compound & space group & functional & remark & result & experiment \\
\hline
Y2Be2SiO7 & P-421m & HSE06 hybrid DFT & - & calculated E_g^dir 7.01 eV; calculated E_g^SOC 7.00 eV & - \\
monoclinic HfO2 & - & HSE06 hybrid DFT & - & calculated E_g^dir 5.77 eV & smallest direct gap = 5.61 eV (monoclinic, powder, 300 K, diffuse reflectance) \\
PbHfS3 & Pnma & HSE06+D3 & - & calculated E_g^dir 1.82 eV; calculated E_g^SOC 1.62 eV; ρ 7.15 g/cm^3; energy above the lowest-energy combination of other phases -23 meV/atom & density = 6.84 g/cm³ (orthorhombic, X-ray density) \\
MgCo2SbO6 & R3 & HSE06 hybrid DFT & - & calculated E_g^dir 4.02 eV; calculated E_g^SOC 3.93 eV & - \\
Be4PoTe3 & Pmn21 & HSE06+D3 & - & calculated E_g^dir 2.65 eV; calculated E_g^SOC 2.05 eV; ρ 5.98 g/cm^3 & - \\
AgHgS & C2/m & HSE06 hybrid DFT & - & calculated E_g^dir 1.90 eV; calculated E_g^SOC 1.64 eV & - \\
Tl2SmErS4 & P2/m & HSE06 hybrid DFT & 4f levels left out & calculated E_g^dir 2.29 eV; calculated E_g^SOC 1.87 eV; calculated smallest same-k valence-to-conduction gap with SOC 2.27 eV & - \\
PrGdCu2O2Se2 & P4mm & r2SCAN meta-GGA & 4f levels left out & calculated E_g^dir 1.79 eV & - \\
Li2AgScBr6 & R3 & HSE06 hybrid DFT & - & calculated E_g^dir 3.93 eV; calculated E_g^SOC 3.77 eV & - \\
Ag2CdSnTe4 & I-42m & GW (G0W0 from HSE06) & - & calculated E_g^dir 0.79 eV; Z factor at the valence band edge 0.75; renormalisation factor Z at the conduction-band minimum 0.77 & - \\
C5H10ErNO8 & P21 & HSE06 hybrid DFT & 4f levels left out & calculated E_g^dir 6.44 eV & - \\
MgFeVMo3O14 & P21 & HSE06 hybrid DFT & - & calculated E_g^dir 3.75 eV & - \\
Cs2HgPuBr6 & Pmmn & r2SCAN+U & - & calculated E_g^dir 0.71 eV; calculated E_g^SOC 0.65 eV & - \\
La2HgO4 & C2/m & HSE06 hybrid DFT & - & calculated E_g^dir 3.99 eV; calculated E_g^SOC 3.80 eV; calculated smallest same-k valence-to-conduction gap with SOC 4.00 eV & - \\
MnV4S8 & C2/m & r2SCAN meta-GGA & - & calculated E_g^dir 0.32 eV & - \\
Mg3SbP & R3c & HSE06 hybrid DFT & - & calculated E_g^dir 0.87 eV & - \\
SrCaCu2P2 & P-3m1 & HSE06 hybrid DFT & - & calculated E_g^dir 1.15 eV; calculated E_g^SOC 0.38 eV; calculated smallest same-k valence-to-conduction gap with SOC 1.14 eV & - \\
Ga2(CN2)3 & R-3c & HSE06 hybrid DFT & - & calculated E_g^dir 3.10 eV; calculated E_g^SOC 3.07 eV; ρ 3.40 g/cm^3; energy above the lowest-energy combination of other phases 230 meV/atom & - \\
NaLiCuBr3 & P21/m & HSE06 hybrid DFT & - & calculated E_g^dir 3.35 eV; calculated E_g^SOC 3.34 eV & - \\
BaYAuTe3 & Pnma & HSE06 hybrid DFT & - & calculated E_g^dir 1.18 eV; calculated E_g^SOC 0.98 eV; calculated smallest same-k valence-to-conduction gap with SOC 0.98 eV & - \\
NaAu3HfTe4 & P-43m & r2SCAN+rVV10 & - & calculated E_g^dir 1.07 eV; calculated E_g^SOC 0.82 eV & - \\
C9H4N2O4Pb & P21/c & HSE06 hybrid DFT & - & calculated E_g^dir 4.05 eV; calculated E_g^SOC 3.99 eV; calculated smallest same-k valence-to-conduction gap with SOC 3.99 eV & - \\
LiLa2ScS5 & Cmc21 & HSE06 hybrid DFT & - & calculated E_g^dir 1.70 eV; calculated E_g^SOC 1.59 eV & - \\
C14H20O3 & P-1 & HSE06 hybrid DFT & - & calculated E_g^dir 5.13 eV; calculated E_g^SOC 5.13 eV & - \\
RbSi3BO8 & C2 & HSE06 hybrid DFT & - & calculated E_g^dir 7.17 eV; calculated E_g^SOC 7.04 eV & - \\
CsAlW2O8 & P-3m1 & r2SCAN meta-GGA & - & calculated E_g^dir 5.21 eV; calculated E_g^SOC 5.17 eV & - \\
InAlTe3 & Cc & r2SCAN meta-GGA & - & calculated E_g^dir 1.52 eV & - \\
defect chalcopyrite HgGa2Se4 & - & GW (G0W0 from r2SCAN) & - & calculated E_g^dir 2.13 eV; Z factor at the valence band edge 0.77; renormalisation factor Z at the conduction-band minimum 0.79; calculated E_g^SOC 2.00 eV; calculated smallest same-k valence-to-conduction gap with SOC 2.00 eV & smallest direct gap = 1.95 eV (thiogallate, 300 K, optical), band gap = 1.95 eV (300 K, unpolarized, optical absorption) \\
NaScCl4 & Pbcn & HSE06 hybrid DFT & - & calculated E_g^dir 5.38 eV; calculated E_g^SOC 5.31 eV & - \\
Rb3Pt2O4 & Cmcm & r2SCAN meta-GGA & - & calculated E_g^dir 0.38 eV; calculated E_g^SOC 0.17 eV & - \\
K2AgVS4 & Fddd & HSE06 hybrid DFT & - & calculated E_g^dir 2.48 eV; ρ 2.80 g/cm^3; energy above the lowest-energy combination of other phases -9 meV/atom & - \\
NH4(H2O2)F & Pnma & HSE06 hybrid DFT & - & calculated E_g^dir 6.37 eV; calculated E_g^SOC 6.35 eV & - \\